Computed values

We ran r²SCAN+D3(BJ) on a nanosheet of NbMoS2Se2 (Cm, monoclinic) (2L) and found that its computed band-gap energy is 0.0 eV.
We ran HISS on MgZnTe2 (Pna21) and found that its computed band-gap energy is 3.1 eV.
We ran HSE06 on Fr2LiLaBr6 (Fm-3m, cubic) and found that its computed band-gap energy is 5.3 eV.
We ran r²SCAN on LaIrSn (P-62m, hexagonal) and found that its computed band-gap energy is 0.0 eV.
When Au2AlGaSSe3 (P1) is calculated with evGW0@r²SCAN, the computed band-gap energy is 2.4 eV.
We ran vdW-DF-cx on rock-salt EuTe (Fm-3m) and found that its computed band-gap energy is 0.0 eV. Experimentally, it has an optical gap of 2.0 eV (NaCl structure, 300 K, absorption edge, optical absorption).
When K2Au2ZrTe4 (C222, orthorhombic) is calculated with PBEsol, the computed band-gap energy is 0.5 eV.
When ZnGaSnSb3 (C222_1, orthorhombic) is calculated with r²SCAN+rVV10, the computed band-gap energy is 0.3 eV.
We ran HSE06 on Li2B5C2N3 (C222_1, orthorhombic) and found that its computed band-gap energy is 2.9 eV.
When BaLaFe2O6 (P4/mmm, tetragonal) is calculated with MS2, the computed band-gap energy is 0.0 eV.
We ran B3PW91 on CdAl2O4 (P-42m) and found that its computed band-gap energy is 4.3 eV.
When hexagonal perovskite Ba3ZnIr2O9 is calculated with HSE06, the computed band-gap energy is 1.0 eV.
We ran HSE06 on Rb2NaVSe4 (Fddd) and found that its computed band-gap energy is 2.2 eV.
When Li2Sn3O7 (Pnma, orthorhombic) is calculated with G0W0 with spin-orbit coupling, the computed band-gap energy is 4.4 eV.
When GeC (P-6m2) (-3% biaxial strain in the (0001) plane, other dimensions held) is calculated with HSE06, the computed band-gap energy is 1.1 eV.
When Ti2Ru2CoCuAl2 (P-4m2, tetragonal) (P-4m2-ordered, unlike-pair fraction 33%) is calculated with HSE06, the computed band-gap energy is 0.0 eV.
We ran HSE06 on PbSnF8 (C2/m) and found that its computed band-gap energy is 4.1 eV.
When K2Fe2O(C2O4)2Cl2·4H2O (Fdd2) is calculated with HSE06, the computed band-gap energy is 3.8 eV.
When Pt2Au (Immm) is calculated with HSE06, the computed band-gap energy is 0.0 eV.
When Hf4TeS (Amm2, orthorhombic) is calculated with PBEsol, the computed band-gap energy is 0.0 eV.
When HfTi5N6 (C2/m, monoclinic) is calculated with r²SCAN+rVV10, the computed band-gap energy is 0.0 eV.
We ran TASK on Al2BAs3 (P3m1, trigonal) and found that its computed band-gap energy is 1.0 eV.
We ran HSE06 on Au2Cu2Sn (I4mm, tetragonal) and found that its computed band-gap energy is 0.0 eV.
When zinc aluminate spinel (Fd-3m, cubic) (with r2SCAN cell and atomic positions) is calculated with DD-RSH-CAM with spin-orbit coupling, the computed band-gap energy is 7.9 eV.
We ran LDA on a (010)-oriented surface of Zr6C5O (C2/m, monoclinic) (9.9 Å thick film) and found that its computed band-gap energy is 0.0 eV.
We ran r²SCAN+rVV10 on TaPt4Se10 (C2/m, monoclinic) and found that its computed band-gap energy is 0.0 eV.
When BaSbF6 (C2/m, monoclinic) is calculated with HSE06, the computed band-gap energy is 1.7 eV.
When Rb2ZrClI3Br2 (Cm, monoclinic) (uniaxial strain ∥ [001]: +2%) is calculated with vdW-DF3-opt2, the computed band-gap energy is 1.8 eV.
When zinc-blende cadmium sulfide (biaxially strained by +0.5% in the (110) plane) is calculated with PBEsol, the computed band-gap energy is 1.0 eV. In experiments on unstrained CdS (F-43m), the band gap is 2.5 eV.
We ran HSEsol on PdCo8 (I4/mmm, tetragonal) (+3% biaxial strain parallel to (001), zero out-of-plane strain) and found that its computed band-gap energy is 0.0 eV.
When Cu2GeS2Te (Imm2, orthorhombic) is calculated with HSE06, the computed band-gap energy is 1.1 eV.
When Na3Li2Fe3Zr4O15 (P-62m, hexagonal) is calculated with HSE06, the computed band-gap energy is 3.3 eV.